{"formula": "triclinic Cr₂TeS₂", "sg": "No. 2", "xc": "r2SCAN", "atomic volume [A^3/atom]": 20.3}
{"formula": "monoclinic La₃SbSe₆", "sg": "No. 6", "xc": "r2SCAN+D4", "atomic volume [A^3/atom]": 34.4}
{"formula": "Gd2NCl2", "sg": "P-3m1", "xc": "r2SCAN+rVV10", "atomic volume [A^3/atom]": 21.1}
{"formula": "rhombohedral SnZr₄C₃", "sg": "No. 166", "xc": "r2SCAN", "atomic volume [A^3/atom]": 15.6}
{"formula": "monoclinic Bi₄Se₃S₃", "sg": "No. 11", "xc": "r2SCAN+rVV10", "atomic volume [A^3/atom]": 26.6}
{"formula": "tetragonal NiZr₂", "sg": "No. 140", "xc": "EAM (force field)", "atomic volume [A^3/atom]": 17.8, "lab value": "volume = 18.47 Å³/atom (diffraction)"}
{"formula": "hexagonal Mo₅P₃S₂", "sg": "No. 187", "xc": "PBE", "atomic volume [A^3/atom]": 14.6}
{"formula": "orthorhombic Ti₄YLuSi₂", "sg": "No. 38", "xc": "r2SCAN", "atomic volume [A^3/atom]": 19.4}
{"formula": "cubic CdOsSrH₆", "sg": "No. 216", "xc": "r2SCAN", "atomic volume [A^3/atom]": 10.6}
{"formula": "monoclinic SbAs₃S₆", "sg": "No. 7", "xc": "r2SCAN+rVV10", "atomic volume [A^3/atom]": 24.3}
{"formula": "cubic Cs₂LiCoC₆N₆", "sg": "No. 225", "xc": "r2SCAN+rVV10", "atomic volume [A^3/atom]": 17.4}
{"formula": "Ba8PdTe5O24", "sg": "R3m", "xc": "r2SCAN", "atomic volume [A^3/atom]": 15.2}
{"formula": "tetragonal B₂AsSb", "sg": "No. 115", "case": "+1.2% biaxial strain in the (001) plane", "xc": "PET-MAD-S 1.6 (machine-learned potential)", "atomic volume [A^3/atom]": 16.1}
{"formula": "rhombohedral LiPF₆", "sg": "No. 148", "xc": "PET-OMAD-S (machine-learned potential)", "atomic volume [A^3/atom]": 11.3}
{"formula": "rock-salt BaSe", "case": "at 4 GPa", "xc": "TPSS", "atomic volume [A^3/atom]": 33.6, "lab value": "BaSe (Fm-3m) at ambient pressure: volume = 35.94 Å³/atom (diffraction)"}
{"formula": "monoclinic MgS₂O₇", "sg": "No. 4", "xc": "r2SCAN", "atomic volume [A^3/atom]": 13.4}